DFT results

Vashishta (force field) predicts that SiO2 (space group P6_322, #182) (remark: without LO-TO splitting) has a highest phonon wavenumber at q = 0 (without LO–TO splitting) of 584 cm-1. When SiO2 (P42/mnm) is measured, the highest zone-centre phonon is 966.2 cm⁻¹ (Raman).

DFT-r2SCAN predicts that intermetallic BaAu4Zn2 (space group I4/mmm, #139) has a Drude plasma frequency of 4.64 eV, a r.m.s. Fermi speed of 8.14 ×10⁵ m/s, a λ × ρ0 of 20.2 ×10⁻¹⁶ Ω m², a plasma frequency along the direction where it is lowest of 4.55 eV, a maximum plasma frequency of 4.82 eV and a ρλ product along the best axis of 18.5 ×10⁻¹⁶ Ω m².

r2SCAN+U gives SrMn7O12 (space group Im-3) an O atomic magnetic moment μ(O) of -0.04 Bohr magnetons.

MACE-MPA-0 (machine-learned potential) predicts that SrInAgSe3 (space group Cmcm) (on the lattice of SrYAgSe3) has a lowest Γ-point phonon frequency excluding acoustic modes (imaginary reported as negative) of 17.27 cm-1.

DFT-HSE06 gives Bi2NiPdO6 (bismuth nickel palladium oxide) (space group P2_1/c, #14) a highest Ni on-site moment magnitude within atom-centered spheres of 1.68 Bohr magnetons.

r2SCAN+D3(BJ) gives 1T-TiS2 ([11-20] axis strained uniaxially by +2%) a strain averaged over the two transverse directions of -0.380 %.

RPA+ on r2SCAN's orbitals gives K_i diffusion in GaN (gallium nitride) (+1 charge state) (remark: this method missed its lab check) a ΔEm for migration in the (0 0 1) plane of 0.46 eV.

r2SCAN+rVV10 predicts that brannerite-type MgV2O6 (T = 300 K) has a lattice thermal conductivity along the a axis within a single 100 nm grain of 5.6 W/m·K, a κL along b in a single 100 nm grain of 10 W/m·K and an intragranular κ_lat along the c axis (grain size 100 nm) of 3.6 W/m·K.

DFT-r2SCAN gives HfZrNiP (space group P21/m) an electron occupation of the 5d subshell per hafnium atom of 3.2, a band center ε_5d − EF of occupied Hf states of -2.42 eV, an electron occupation of the 4d subshell per zirconium atom of 3.1, a band center ε_4d − EF of occupied Zr states of -2.16 eV, an electron occupation of the 3d subshell per nickel atom of 8.8 and a band center ε_3d − EF of occupied Ni states of -2.43 eV.

DFT-r2SCAN predicts that La2Zn6Ge3 (lanthanum zinc germanide) (space group P-62m, #189) has a lanthanum phonon band centre of 113 cm-1, a zinc phonon band centre of 129 cm-1 and a germanium phonon band centre of 164 cm-1.

DFT-HSE06 gives C18H16Cl2N2O2 (space group P-1, #2) a theoretical smallest direct band-gap energy Eg,dir of 4.94 eV and a theoretical band gap in the presence of spin-orbit coupling of 4.86 eV.

DFT-r2SCAN predicts that Ca2NiPd3Sn4 (space group P-4m2) has a 3d-projected local density of states at the Fermi level per eV per calcium atom of 0.36, a 3d-projected local density of states at the Fermi level per eV per nickel atom of 0.69, a 4d-projected local density of states at the Fermi level per eV per palladium atom of 0.23, a 5s-projected local density of states at the Fermi level per eV per tin atom of 0.053 and a 5p-projected local density of states at the Fermi level per eV per tin atom of 0.49.

r2SCAN+rVV10 gives KCaI3 (potassium calcium iodide) (space group Cmcm, #63) an electron effective mass m* of 0.68 m₀.

PET-OMat-S (machine-learned potential) gives ordered PbS0.625Se0.375 (space group C2/m, #12) (C2/m configuration, 46% heteroatomic pairs) an isotropic shear modulus μ (Hill approximation) of 24.75 GPa, an E_VRH of 63.47 GPa, an energy difference ΔE with respect to the Cm arrangement having 42% dissimilar-atom pairs of -0.700 meV per atom, a Hill-averaged Poisson ratio of 0.282, a polycrystalline longitudinal sound velocity of 3.282 km/s and an aggregate shear-wave velocity VS of 1.808 km/s.

DFT-r2SCAN predicts that YTaN2O (space group Pmc2_1, #26) has a lowest Γ-point phonon frequency excluding acoustic modes (imaginary reported as negative) of 90.80 cm-1.

r2SCAN with HSE06 band edges gives the point defect Eu_Sr in Sr3GeO5 (space group P4/ncc, #130) (on the 8f position with (x, y, z) = (0.06, 0.94, 0.25)) a donor level (1+/0) above Ev of 2.66 eV and a donor level (1+/0) below Ec of 1.96 eV.